Simulation summary

r²SCAN+rVV10 with HSE06 band edges gives the 2D heterostructure PtS2/MoxW1−xS2 (x = 0.75) (remark: this method failed a lab check: barrier for holes) a hole barrier from the lower sheet into the upper of 0.742 eV. DFT-r2SCAN gives Ca2IrSi (space group Amm2, #38) a mean Bader basin volume (Ca) of 15.3 Å³, a mean Bader basin volume (Ir) of 39.9 Å³ and a mean Bader basin volume (Si) of 26.1 Å³. r²SCAN+U predicts that Ba3NiSn2O9 (space group P-3m1, #164) has a rms displacement along one axis at 298 K (Ba) of 0.073 Å, a rms displacement along one axis at 298 K (Ni) of 0.058 Å, a rms displacement along one axis at 298 K (Sn) of 0.055 Å and a rms displacement along one axis at 298 K (O) of 0.091 Å. r²SCAN+rVV10 gives C32H26CrN6S8 (space group P-1, #2) a mean Bader charge (N) of -1.42 e, a mean Bader charge (H) of 0.07 e, a mean Bader charge (Cr) of 1.88 e, a mean Bader charge (C) of 0.07 e and a mean Bader charge (S) of 0.30 e. r²SCAN+U and HSE06 predicts that WMoF6 (space group R-3) has a strongest infrared line of 477 cm-1, a strongest infrared line's intensity of 1480 km/mol, a total infrared intensity of 2618 km/mol and a highest polar longitudinal frequency of 619 cm-1. r²SCAN+rVV10 predicts that RaFe2Se4 (space group I4/m, #87) (T = 300 K) has a median free path (heat carriers) of 4.9 nm, a median speed (heat carriers) of 1.5 km/s and a median lifetime (heat carriers) of 3.2 ps. DFT-r2SCAN gives the (314) surface of Ca3YPt4 (space group I4/mmm) a work function of 2.9 eV. r²SCAN+rVV10 gives C12H10Cl2N2Zn (space group P-1, #2) a field gradient Vzz (Zn) of 3.65 ×10²¹ V/m², a field gradient's asymmetry (Zn) of 0.04, a quadrupole coupling size (Zn) of 10.8 MHz and a highest NQR line (Zn) of 3.23 MHz. r²SCAN+rVV10 predicts that the fcc Ni(100)/β-W(100) interface has a work of separation of 6.09 J/m², a shortest distance across of 2.38 Å and a contact potential of -0.142 eV. As measured, C11H9N3O (P-1) has a volume of 9.57 Å³/atom (120 K, diffraction). r²SCAN+rVV10 gives C11H9N3O (space group P-1, #2) a volume of 9 Å³/atom. DFT-HSE06 gives CdB2O2(OH)4 (space group C2/c, #15) a calculated least direct gap of 6.45 eV and a calculated band gap with spin-orbit coupling of 6.02 eV. DFT-r2SCAN gives CdIn2GeN4 (space group I-42m, #121) a lowest optical phonon at the zone centre (negative if imaginary) of 116.7 cm⁻¹, a mean lattice thermal conductivity at 300 K of 35.31 W/(m K), a lattice thermal conductivity across the c axis at 300 K of 36.67 W/(m K), a lattice thermal conductivity along the c axis at 300 K of 32.60 W/(m K) and a mean lattice thermal conductivity at 300 K with a single isotope of each element of 37.23 W/(m K). DFT-r2SCAN predicts that a crystalline NbAlN2/HfO2 gate stack (remark: a learned potential made the glass; this method failed its lab check) has an effective work function of 4.227 eV. DFT-r2SCAN gives KMg6(P3O10)(P2O7)2 (space group P2_1/m, #11) an energy above hull of 0.0 meV/atom, a cohesive energy of 5.45 eV/atom and a density of 3.08 g/cm³. DFT-r2SCAN predicts that LaNiPtSn2 (space group P2_1/m, #11) has a permittivity at 633 nm (ε1) of -2.0 and a permittivity at 633 nm (ε2) of 14. HISS predicts that a (101)-oriented film of CaCl2 (thickness ≈ 14 Å, F substituted for the outermost Cl) has an electron affinity of 0.8 eV. DFT-r2SCAN predicts that Ca2ZrO4 (space group Pbam, #55) has a bulk over shear modulus of 1.81, a longitudinal sound speed of 7.42 km/s, a transverse sound speed of 4.18 km/s, a mean sound speed of 4.65 km/s, a Debye temperature of 586 K and a minimum lattice thermal conductivity of 1.6 W/(m K). DFT-HSE06 gives interstitial H in amorphous Si4O5N2 (remark: this method missed its lab check in oxides; a learned potential made the glass; HSE06 spreads holes too much in silica; only 2 of 6 sites gave a value) a standard deviation over sites of the vertical level above valence band (charge -1 to 0) of 0.16 eV. MACE-MPA-0 (machine-learned potential) predicts that CoNi3Al2 (space group P2/m) has a lowest optical phonon at the zone centre (negative if imaginary) of 98.77 cm⁻¹. r²SCAN+rVV10 with HSE06 band edges predicts that cubic CdSe(110)/cubic InAs(110) has a valence offset (film less substrate) of -0.81 eV. r²SCAN with HSE06 band edges predicts that a substitutional C impurity at the O site (C_{O}) in Ge3O4 (space group P4_2/mbc, #135) (8h site at (0.1, 0.62, 0), under the most favorable growth conditions for the defect) (remark: further charges may be stable) has a formation energy with Fermi level in mid gap of 2.52 eV. r²SCAN+rVV10 predicts that C16H16CuN4O8 (space group P-1, #2) has a field gradient Vzz (Cu) of -16.1 ×10²¹ V/m², a field gradient's asymmetry (Cu) of 0.25, a quadrupole coupling size (Cu) of 85.7 MHz and a highest NQR line (Cu) of 43.3 MHz. r²SCAN+D3(BJ) gives Pt3TiTeSe7 (space group Cm) (-0.8% biaxial strain in the (001) plane) a density of states within about 0.4 eV of the Fermi level of 0.203 states/eV per atom, an energy relative to the unstrained cell of 0.786 meV/atom and a mean in-plane stress, positive in tension of -0.598 GPa. DFT-PBEsol gives BaNiIn (space group P-6m2) a density of states within about 0.2 eV of the Fermi level of 0.861 states/eV per atom, a mean Fermi velocity of 3.906 10⁵ m/s, an elastic constant C11 of 62.92 GPa, an elastic constant C12 of 66.00 GPa, an elastic constant C13 of 28.94 GPa and an elastic constant C33 of 51.31 GPa.